compound	space group	case	measured	theory	result
ordered Rb₂Mg₀.₅Cd₀.₅Pb	C2/m, no. 12	-	-	r2SCAN meta-GGA	constant-volume heat capacity at 50 K 72.4 J/(mol K); constant-volume heat capacity at 100 K 89.6 J/(mol K); constant-volume heat capacity at 200 K 96.8 J/(mol K); constant-volume heat capacity at 298 K 98.4 J/(mol K); constant-volume heat capacity at 600 K 99.6 J/(mol K); constant-volume heat capacity at 1000 K 99.6 J/(mol K)
Ba2 Ca1 Cu2 O8 Tl2	I4/mmm, no. 139	[100] axis strained uniaxially by +1.6%	-	PBEsol+DMFT	electronic heat capacity coefficient 5.17 mJ/(mol K²)
Sc4AsSe3	I4/mmm	-	-	r2SCAN meta-GGA	energy above the convex hull 11 meV per atom; cohesive energy (E_coh) 5.11 eV per atom; DOS(EF) 0.45 per eV per atom; bare electronic specific heat coefficient γ 8.56 mJ/(mol K²); crystallographic density Dx 5.00 g cm⁻³
O4 V1 W1	P1̄, no. 2	-	-	r²SCAN+U	S_vib(50 K) 4.8 J/(mol K); S_vib(100 K) 20.4 J/(mol K); S_vib(200 K) 62.4 J/(mol K); S_vib(298 K) 101.4 J/(mol K); S_vib(600 K) 190.2 J/(mol K); S_vib(1000 K) 262.2 J/(mol K)
CaNiPdGeSi	P4/nmm	1 + 1 superlattice	-	PBEsol+DMFT	electronic heat capacity coefficient 6.150 mJ/(mol K²)
B2 Fe5 Si1	I4/mcm, no. 140	pressurized to 6 GPa	-	PBEsol+DMFT	electronic heat capacity coefficient 63.848 mJ/(mol K²)
L12 Mn3Ge	Pm-3m	-	Mn3Ge (hexagonal kagome, antiferromagnetic, P63/mmc): bulk modulus 65.9 GPa (single crystal, 300 K, resonant ultrasound spectroscopy)	r2SCAN meta-GGA	equilibrium volume at 300 K 14.10 Å³ per atom; theoretical density at a temperature of 300 K 6.99 g cm⁻³; static bulk modulus 82 GPa; bulk modulus (0 K) 79 GPa; bulk modulus (300 K) 74 GPa; heat capacity Cp at 300 K 98.0 J/(mol K)
Ir1 Mo1 Pt1 Ta1	Pmmm, no. 47	-	-	r2SCAN meta-GGA	energy above the convex hull 25 meV per atom; cohesive energy (E_coh) 7.15 eV per atom; DOS(EF) 0.44 per eV per atom; bare electronic specific heat coefficient γ 4.16 mJ/(mol K²); crystallographic density Dx 17.9 g cm⁻³; formation energy per atom including spin-orbit coupling -0.556 eV per atom
Sc2Ir3Si5	Ibam	-	-	r2SCAN meta-GGA	energy above the convex hull 20 meV per atom; cohesive energy (E_coh) 6.21 eV per atom; DOS(EF) 0.34 per eV per atom; bare electronic specific heat coefficient γ 8.0 mJ/(mol K²); crystallographic density Dx 8.52 g cm⁻³; formation energy per atom including spin-orbit coupling -0.921 eV per atom
Al2 Ni1 Ru2	I4mm, no. 107	-	-	PBEsol+DMFT	electronic heat capacity coefficient 13.815 mJ/(mol K²)
Au4ZnAl	C2/c	-	-	r2SCAN meta-GGA	energy above the convex hull 51 meV per atom; cohesive energy (E_coh) 3.33 eV per atom; DOS(EF) 0.26 per eV per atom; bare electronic specific heat coefficient γ 3.72 mJ/(mol K²); crystallographic density Dx 14.26 g cm⁻³; formation energy per atom including spin-orbit coupling -0.207 eV per atom
Ba3 Mg2 Zn1	P4/mmm, no. 123	-	-	r2SCAN meta-GGA	energy above the convex hull 40 meV per atom; cohesive energy (E_coh) 1.92 eV per atom; DOS(EF) 0.77 per eV per atom; bare electronic specific heat coefficient γ 10.80 mJ/(mol K²); crystallographic density Dx 3.73 g cm⁻³
Sc4Co3Al16	P4/mmm	-	-	r2SCAN meta-GGA	energy above the convex hull 32 meV per atom; cohesive energy (E_coh) 4.29 eV per atom; DOS(EF) 0.24 per eV per atom; bare electronic specific heat coefficient γ 13.1 mJ/(mol K²); crystallographic density Dx 3.52 g cm⁻³
La4Ag3Ga	P4/mmm	-	-	r2SCAN meta-GGA	energy above the convex hull 18 meV per atom; cohesive energy (E_coh) 3.75 eV per atom; DOS(EF) 0.70 per eV per atom; bare electronic specific heat coefficient γ 13.12 mJ/(mol K²); crystallographic density Dx 7.15 g cm⁻³
Ag1 F1	Pmmn, no. 59	-	Ag1 F1 (NaCl type, Fm-3m): cohesive energy 135.5 kcal/mol, or 2.938 eV per atom; Ag1 F1 (rock salt (B1), Fm-3m): density 7.076 g/cm³	r2SCAN meta-GGA	energy above the convex hull 14 meV per atom; cohesive energy (E_coh) 3.02 eV per atom; DOS(EF) 0.07 per eV per atom; bare electronic specific heat coefficient γ 0.32 mJ/(mol K²); crystallographic density Dx 7.37 g cm⁻³
Nb1 Pd1 Zn1	Cmcm, no. 63	-	-	r2SCAN meta-GGA	energy above the convex hull 67 meV per atom; cohesive energy (E_coh) 4.33 eV per atom; DOS(EF) 0.45 per eV per atom; bare electronic specific heat coefficient γ 3.21 mJ/(mol K²); crystallographic density Dx 9.56 g cm⁻³
HfVCo	Imma	-	-	r2SCAN meta-GGA	energy above the convex hull 60 meV per atom; cohesive energy (E_coh) 5.47 eV per atom; DOS(EF) 0.71 per eV per atom; bare electronic specific heat coefficient γ 5.04 mJ/(mol K²); crystallographic density Dx 10.95 g cm⁻³; formation energy per atom including spin-orbit coupling -0.220 eV per atom
Fe1 Ga2 Pd1 Rh4	P4/mmm, no. 123	-	-	r2SCAN meta-GGA	energy above the convex hull 53 meV per atom; cohesive energy (E_coh) 4.96 eV per atom; DOS(EF) 0.40 per eV per atom; bare electronic specific heat coefficient γ 7.52 mJ/(mol K²); crystallographic density Dx 10.74 g cm⁻³
In8 Mg1 Ni4	I4/mmm, no. 139	-	-	r2SCAN meta-GGA	energy above the convex hull 143 meV per atom; cohesive energy (E_coh) 3.09 eV per atom; DOS(EF) 0.43 per eV per atom; bare electronic specific heat coefficient γ 13.3 mJ/(mol K²); crystallographic density Dx 8.14 g cm⁻³
Al3 C3 Mn2 V4	C2/c, no. 15	-	-	r2SCAN meta-GGA	energy above the convex hull 74 meV per atom; cohesive energy (E_coh) 5.34 eV per atom; DOS(EF) 0.33 per eV per atom; bare electronic specific heat coefficient γ 9.4 mJ/(mol K²); crystallographic density Dx 5.08 g cm⁻³
Be1 Ge1 P2	I4̄2d, no. 122	-	-	r2SCAN meta-GGA	orientation-averaged linear thermal expansion coefficient αL(300 K) 4.766 ppm/°C; Grüneisen γ(300 K) 0.697; isobaric heat capacity at 300 K 78.84 J/(mol K); S_298.15 77.56 J/(mol K)
CuInSiSe4	I-4	-	-	r²SCAN+rVV10	S_vib(50 K) 37.8 J/(mol K); S_vib(100 K) 97.3 J/(mol K); S_vib(200 K) 189.0 J/(mol K); S_vib(298 K) 251.3 J/(mol K); S_vib(600 K) 368.2 J/(mol K); S_vib(1000 K) 456.4 J/(mol K)
ordered Ga₀.₂₅Al₀.₇₅P	P4̄3m, no. 215	-	-	r2SCAN meta-GGA	equilibrium volume at 300 K 20.63 Å³ per atom; theoretical density at a temperature of 300 K 2.76 g cm⁻³; static bulk modulus 90 GPa; bulk modulus (0 K) 88 GPa; bulk modulus (300 K) 88 GPa; heat capacity Cp at 300 K 41.8 J/(mol K)
C1 Ta1 Ti3	Pm3̄m, no. 221	-	-	PBEsol+DMFT	electronic heat capacity coefficient 12.295 mJ/(mol K²)
Mg2 Ni1	I4/mcm, no. 140	-	Mg2 Ni1 (Mg2 Ni1 type, P6222): density 3.46 g/cm³	r2SCAN meta-GGA	energy above the convex hull 0.0 meV per atom; cohesive energy (E_coh) 2.81 eV per atom; DOS(EF) 0.32 per eV per atom; bare electronic specific heat coefficient γ 2.28 mJ/(mol K²); crystallographic density Dx 3.54 g cm⁻³
Ir1 Li2 Pd1 Sc2 Sn2	P4̄m2, no. 115	-	-	r2SCAN meta-GGA	energy above the convex hull 0.0 meV per atom; cohesive energy (E_coh) 4.43 eV per atom; DOS(EF) 0.42 per eV per atom; bare electronic specific heat coefficient γ 7.92 mJ/(mol K²); crystallographic density Dx 7.82 g cm⁻³; formation energy per atom including spin-orbit coupling -0.806 eV per atom
ordered Zr₃Ga₀.₅Al₀.₅	P6̄m2, no. 187	-	-	r2SCAN meta-GGA	energy above the convex hull 40 meV per atom; cohesive energy (E_coh) 5.39 eV per atom; DOS(EF) 0.63 per eV per atom; bare electronic specific heat coefficient γ 5.92 mJ/(mol K²); crystallographic density Dx 6.40 g cm⁻³
InGaS3	Cmc21	-	-	r²SCAN+rVV10	S_vib(50 K) 16.5 J/(mol K); S_vib(100 K) 48.5 J/(mol K); S_vib(200 K) 106.5 J/(mol K); S_vib(298 K) 149.0 J/(mol K); S_vib(600 K) 231.5 J/(mol K); S_vib(1000 K) 294.5 J/(mol K)
ScFeGe	I4/mmm	(100) surface, 7.8 Å film	-	PBEsol+DMFT	electronic heat capacity coefficient 20.481 mJ/(mol K²)
Co1 H1 O5 P1 Zn1	P1̄, no. 2	-	-	r²SCAN+U	S_vib(50 K) 10.8 J/(mol K); S_vib(100 K) 39.6 J/(mol K); S_vib(200 K) 99.0 J/(mol K); S_vib(298 K) 151.2 J/(mol K); S_vib(600 K) 269.1 J/(mol K); S_vib(1000 K) 370.8 J/(mol K)
AlCr4Se8	F-43m	-	-	r2SCAN meta-GGA	constant-volume heat capacity at 50 K 90 J/(mol K); constant-volume heat capacity at 100 K 198 J/(mol K); constant-volume heat capacity at 200 K 280 J/(mol K); constant-volume heat capacity at 298 K 303 J/(mol K); constant-volume heat capacity at 600 K 318 J/(mol K); constant-volume heat capacity at 1000 K 322 J/(mol K)
Cu3 La2 Pd1	Pmm2, no. 25	-	-	r2SCAN meta-GGA	energy above the convex hull 11 meV per atom; cohesive energy (E_coh) 4.32 eV per atom; DOS(EF) 0.70 per eV per atom; bare electronic specific heat coefficient γ 9.90 mJ/(mol K²); crystallographic density Dx 7.53 g cm⁻³